DFT results

| Formula | Symmetry | Case | Functional | Remark | Result | lab value |
|---|---|---|---|---|---|---|
| RbKHgSb | P63mc | - | WC | doubtful: it includes the strain energy of another functional's geometry | total-energy difference E − E_P-6m2 -3.26 meV/atom | - |
| Hf3Ni4Si2 | P31m | neutral Ni vacancy (9-fold site), 27-atom cell, from the pure elements | PET-OMat-S (machine-learned potential) | - | energy of formation 0.97 eV | - |
| monoclinic K2SrCd2Te4 | C2/m | under biaxial strain of -2.4% in the (010) plane | GGA-PBEsol | doubtful | directionally averaged hole effective mass (harmonic mean) 0.641 m0 | - |
| rhombohedral BiFe2ScO6 | R3 | - | r2SCAN+U | - | calculated derivative of the smallest direct gap with respect to ln V -0.41 eV; d ln M/d ln V 0.15; bulk modulus 156 GPa | - |
| Ba2Ag6ZnGa | R-3m | - | r²SCAN | - | 5d-projected local density of states at the Fermi level per eV per barium atom 0.89; 4d-projected local density of states at the Fermi level per eV per silver atom 0.048; 3d-projected local density of states at the Fermi level per eV per zinc atom 0.008; 4s-projected local density of states at the Fermi level per eV per gallium atom 0.085; 4p-projected local density of states at the Fermi level per eV per gallium atom 0.62 | - |
| Mn3F8·12H2O | P-1 | - | r2SCAN+U+rVV10 | - | mean atomic volume 8.7 Å³/atom | - |
| AuBe5-type UPt5 | - | - | r2SCAN-L | doubtful: it includes the strain energy of another functional's geometry | E_f -0.55 eV/atom | - |
| monoclinic Li2MgNpS4 | P2/m | - | r²SCAN | - | CBM effective mass 9.10 m0 | - |
| monoclinic potassium tantalate | C2/m | neutral O-site vacancy (site 2 of 3), cell size N_atoms = 30 | DD-RSH-CAM | - | calculated width of the largest electronic gap close to EF 3.831 eV; calculated energy gap between occupied and unoccupied states 3.091 eV; total magnetic moment per cell 2 Bohr magnetons | undoped KTaO3 (perovskite, Pm-3m): band gap 3.5 eV |
| tetragonal Sc5SbTe4 | I4/m | - | LDA | doubtful: it includes the strain energy of another functional's geometry | E_f -1.21 eV/atom | - |
| β-AlGa0.5In0.5O3/β-In0.5Al0.5GaO3 heterojunction, strained to β-AlGa0.5In0.5O3 (010) | - | - | a dielectric-dependent hybrid with spin–orbit coupling | this method failed a lab check: barrier for holes | valence-band offset (first layer minus the second layer) -0.279 eV | - |
| hexagonal NaSrAs | P-62m | - | r2SCAN+rVV10 | - | mean vibrational wavenumber of the Na sublattice 177 cm^-1; mean vibrational wavenumber of the Sr sublattice 104 cm^-1; mean vibrational wavenumber of the As sublattice 122 cm^-1 | - |
| orthorhombic MgAg14In | Amm2 | - | r²SCAN | - | ρλ along the worst axis 12.2 ×10⁻¹⁶ Ω m² | - |
| triclinic tin(IV) pyrophosphate | P-1 | conduction-band electrons | HSE06 with spin–orbit coupling | - | thermoelectric power (TEP) at 600 K with doping of 1e+18 per cubic centimetre -529 μV/K; thermoelectric power (TEP) at 600 K with doping of 1e+19 per cubic centimetre -333 μV/K; thermoelectric power (TEP) at 600 K with doping of 1e+20 per cubic centimetre -152 μV/K; thermoelectric power (TEP) at 600 K with doping of 1e+21 per cubic centimetre -36 μV/K | - |
| triclinic InV6Se8 | P-1 | - | r²SCAN | - | formation energy relative to the convex hull 53 meV/atom; atomisation energy per atom 4.33 eV/atom; volumetric mass density 5.76 g/cm^3 | - |
| A15 Zr3Au | Pm-3n | - | PET-OMAD-S (machine-learned potential) | - | mean atomic volume 20.2 Å³/atom | volume 20.64 Å³/atom (diffraction) |